Computed values

Task: estimate the PBEsol result for ordered Mg0.375Cd0.125Zn0.5O (C2, monoclinic).
Answer: Voigt–Reuss–Hill shear modulus 31.21 GPa, isotropic Young's modulus in the Voigt–Reuss–Hill (VRH) scheme 86.03 GPa and Poisson's ratio from the Hill-averaged bulk and shear moduli 0.378

Q: What does HSE06 give for SrCdCu4O6 (Pmm2, orthorhombic) ((001) biaxial strain, ε_∥ = +3.6%, ε_⊥ = 0)?
A: The calculated energy band gap is 0.00 eV.

Task: estimate the derived from diffusion Monte Carlo on cohesion (with LDA's fixed nodes) and from the RPA on formation and cohesion (on r²SCAN's orbitals) result for ordered BeSe0.5S0.5 (R3m, rhombohedral).
Answer: amount by which the random phase approximation underestimates the cohesive energy 0.11 eV atom⁻¹

Q: What does HSE06 give for Na3Sr2NpS6 (C2/m, monoclinic)?
A: The calculated lowest direct bandgap is 1.82 eV.

Task: estimate the PET-MAD-S 1.6 (machine-learned potential) result for ordered Mg0.2Cd0.4Zn0.4S (R3m, rhombohedral).
Answer: frequency of the lowest Γ-point optical mode (negative values denote imaginary frequencies) 32.38 1/cm, average lattice thermal conductivity at 300 K 7.677 W m-1 K-1, κ_L (⊥ c, 300 K) 9.056 W m-1 K-1 and κ_l,avg (300 K, no isotope scattering) 7.957 W m-1 K-1

Task: estimate the r²SCAN result for Ti4AlBi2 (I4/mcm, tetragonal).
Answer: ΔE_f -0.33 eV atom⁻¹

Task: estimate the r²SCAN result for Ba2La2Cu2Ti2O11 (P4/mmm, tetragonal).
Answer: minimum Ti–O interatomic distance 1.84 Å, minimum Cu–O interatomic distance 1.97 Å, minimum La–O interatomic distance 2.52 Å and minimum Ba–O interatomic distance 2.80 Å

Q: What does r²SCAN+rVV10 and r²SCAN give for BaGa2SiSe6 (P1, triclinic) (remark: signs depend on the cell's orientation)?
A: The piezoelectric charge coefficient d21 is 1.7 pC/N, the piezoelectric charge coefficient d22 is -5.0 pC/N, the piezoelectric charge coefficient d23 is 0.2 pC/N, the piezoelectric charge coefficient d24 is -4.1 pC/N, the piezoelectric charge coefficient d25 is -9.8 pC/N and the piezoelectric charge coefficient d26 is -4.4 pC/N.

Task: estimate the r²SCAN result for V3W2Mo (Cmmm, orthorhombic).
Answer: colour parameter L* 80, CIE 1976 a* coordinate 0.00, b* 2 and C* (CIELAB color) 3

Q: What does r²SCAN+rVV10 give for CoSn6IrF6 (R-3, rhombohedral)?
A: The ΔE_f is -1.64 eV atom⁻¹.

Q: What does r²SCAN give for Zr2Ir3Si (R-3m)?
A: The partial DOS of Zr 4d states at E_F per eV and Zr atom is 0.59, the partial DOS of Ir 5d states at E_F per eV and Ir atom is 0.33 and the partial DOS of Si 3p states at E_F per eV and Si atom is 0.26.

Q: What does PBEsol with spin–orbit coupling give for La2NiSb4 (P-4m2, tetragonal)?
A: The electrical resistivity along the a axis at 300 K is 29 micro-ohm cm and the c-axis resistivity at 300 K is 270 micro-ohm cm.

Q: What does r²SCAN give for Y2Ni2Pd (Immm, orthorhombic)?
A: The nearest-neighbour Ni–Ni distance is 2.32 Å, the minimum Ni–Pd interatomic distance is 2.66 Å and the minimum Y–Ni interatomic distance is 2.81 Å.

Task: estimate the r²SCAN result for VNb6In (Pm-3).
Answer: resistivity ρ at 300 K 73.0 micro-ohm cm

Task: estimate the r²SCAN+U+rVV10 result for Cs3Ag2MnCl8 (P-3m1).
Answer: partial DOS of Ag 4d states at E_F per eV and Ag atom 0.25, partial DOS of Mn 3d states at E_F per eV and Mn atom 0.36 and partial DOS of Cl 3p states at E_F per eV and Cl atom 0.16

Q: What does r²SCAN give for Y3Pd3Al8 (C2/m, monoclinic)?
A: The elastic constant C46 is -9.9 GPa.

Q: What does r²SCAN give for Ti4SiC2 (Cmcm, orthorhombic)?
A: The shear modulus is 123 GPa, the elastic modulus is 303 GPa, the Poisson's ratio is 0.23, the calculated density is 4.55 g/cm^3, the bulk modulus under hydrostatic loading is 189 GPa and the universal elastic anisotropy index is 0.36.

Q: What does LDA give for AlInF4 (C2/c)?
A: The cell volume per atom is 12.6 Å³/atom.

Q: What does HSE06 give for Ca2La2Pd2CuAg (Cm, monoclinic) (at p = 1 GPa)?
A: The DOS near E_F (about ±0.2 eV) is 0.560 states/eV per atom.

Task: estimate the r²SCAN+rVV10 result for Ba2Cu2USe6 (C2/m, monoclinic).
Answer: calculated lowest direct bandgap 0.31 eV and calculated band gap including spin-orbit coupling 0.16 eV

Task: estimate the HISS result for LiSrZnF6 (P312, trigonal).
Answer: frequency of the lowest Γ-point optical mode (negative values denote imaginary frequencies) -1426 1/cm

Task: estimate the PBEsol result for CuCrO2 (R-3m).
Answer: local spin moment on Cr 2.23 μ_B
As measured, it has an ordered moment of 2.8 μB (for Cr, give or take 0.2, the largest moment of an elliptical helix, at 5 K, by neutron diffraction, on a single crystal).

Task: estimate the r²SCAN result for Y3Zn4Si4 (Immm, orthorhombic).
Answer: ΔE_f -0.60 eV atom⁻¹

Q: What does PBEsol+DMFT give for Be substituting for Fe in FeCo2Ga (Fm-3m, cubic) (on 1 of 8 sublattice sites)?
A: The largest local d moment surviving at long times in the paramagnet is 2.568 μ_B and the highest instantaneous on-site magnetic moment of the d electrons is 2.776 μ_B.

Task: estimate the r²SCAN result for the (21-30) face of Ta5Ge3B (P63/mcm, hexagonal).
Answer: surface formation energy 2.08 J m-2

Task: estimate the HSE06 result for Ca5Ir3O12 (P-62m, hexagonal).
Answer: largest sphere-integrated Ir moment magnitude 0.79 μ_B and largest sphere-integrated O moment magnitude 0.16 μ_B

Q: What does HSE06 give for Li on Be's site in chalcopyrite BeSiN2 (I-42d) (remark: further charges may be stable)?
A: The charge-state transition level (0/1-) referenced to the VBM is 0.93 eV and the charge-state transition level (0/1-) under the CBM is 3.93 eV.

Q: What does r²SCAN give for V5W2Cr (I4/mmm, tetragonal)?
A: The elastic constant C11 is 328 GPa, the elastic constant C12 is 145 GPa, the elastic constant C13 is 143 GPa, the elastic constant C33 is 346 GPa, the elastic constant C44 is 48.0 GPa and the elastic constant C66 is 50.7 GPa.

Task: estimate the PBEsol result for VCoGe (P4/nmm, tetragonal).
Answer: compression modulus 169 GPa

Task: estimate the r²SCAN result for a dilute Nb solute in Mn2CoSn (Imm2) (remark: it replaces Co).
Answer: dissolution enthalpy under solute-saturated conditions -0.09 eV, misfit volume ΔV 9.3 Å³ per solute atom and magnetic moment of the solute atom 0.6 μ_B

Task: estimate the r²SCAN result for ordered Hf0.25Ti0.75P (P3m1, trigonal).
Answer: ε_2^inter(0.5 eV) 45, ε_2^inter(0.75 eV) 43, ε_2^inter(1 eV) 36, ε_2^inter(1.25 eV) 30, ε_2^inter(1.5 eV) 31 and ε_2^inter(2 eV) 17

Task: estimate the the study of adsorption in HSE06+D4 (starting from r²SCAN's structures) result for the (100) face of o-Zr3N4 (remark: at this coverage).
Answer: hydrogen adsorption energy E_ads at the HSE06-D4 level -0.84 eV